Calculated properties

Crystal; Symmetry; Case; Theory; Calculated electronic band gap [eV]; experiment
monoclinic KS3; No. 14; -; DFT-HSE06; 2.6; -
monoclinic K2AgPuCl8; No. 10; -; DFT-HSE06; 1.4; -
monoclinic ZrTeS4; No. 12; -; DFT-HSE06; 1.4; -
orthorhombic Cu2SiS3; No. 36; -; HSE06+D3; 2.5; Cu2SiS3 (Cc): band gap = 2.56 eV (powder)
monoclinic TiVS4; No. 10; using the HfVS4 cell parameters; rVV10; 0.0; -
cubic ZnMn3Te4; No. 215; -; DFT-HSE06; 2.5; -
orthorhombic SrSeF; No. 71; -; DFT-HSE06; 0.5; -
Tl2PdF4; C2/m; -; DFT-HSE06; 3.4; -
Sc2ZrCo3; P4/mmm; -; N12; 0.0; -
trigonal Cs2RhF6; No. 164; -; DFT-PBEsol; 0.0; -
monoclinic GeH3BCl5PSn; No. 11; pressure: 1 GPa; HSE06+D3(BJ); 3.0; -
cubic HfZr3BN3; No. 221; -; DFT-HSE06; 0.0; -
tetragonal Rb2Mg2SbBi; No. 99; -; optPBE-vdW; 0.7; -
triclinic CdGaAlSe2TeS; No. 1; -; DFT-HSE06; 2.4; -
B2 cadmium monoxide; -; -; DFT-PBEsol; 0.0; CdO (Fm-3m): optical gap = 2.3 eV (direct)
TaRu3; R-3m; (0001) surface, 8.8 Å film; DFT-PBEsol; 0.0; -
rhombohedral KIrSe2; No. 166; using the KIrS2 cell parameters; DFT-r2SCAN; 1.4; -
rhombohedral AgGa3Te5; No. 146; -; DFT-HSE06; 1.6; -
tetragonal Ba4Zr3O10; No. 139; -; an optimally tuned hybrid with spin-orbit coupling; 5.3; -
monoclinic Ca5MgTe5S; No. 8; +0.75% isotropic strain within the (100) plane; DFT-r2SCAN; 2.0; -
tetragonal Ti4FeNi; No. 123; -; DFT-PBEsol; 0.0; -
triclinic C13H21BrN2O; No. 2; -; DFT-HSE06; 4.6; -
rhombohedral Cd2Pt3Si; No. 166; -; HISS; 0.0; -
orthorhombic CsBrF2; No. 58; +1.5% isotropic strain within the (010) plane; DD-r2SCANH; 8.0; -
monoclinic Sc8PdCu2; No. 12; -; DFT-r2SCAN; 0.0; -
hexagonal Zr2MoC2; No. 187; using the Ti2MoC2 cell parameters; DFT-HSE06; 0.0; -
Ba2MgUO6; Fm-3m; -; DD-r2SCANH with spin-orbit coupling; 4.6; -
tetragonal Fr2YbCl4; No. 139; -; DFT-HSE06; 2.5; -
(110) tetragonal Hf5TaFe4 surface; No. 123; d_slab = 8.8 Å; BEEF-vdW; 0.0; -
orthorhombic SrCaMgPAs; No. 36; pressure: 1 GPa; DD-PBE0; 1.8; -
tetragonal Y4Fe4BC3; No. 107; -; DFT-HSE06; 0.0; -
2H Cu3Al martensite; -; -; DFT-r2SCAN; 0.0; -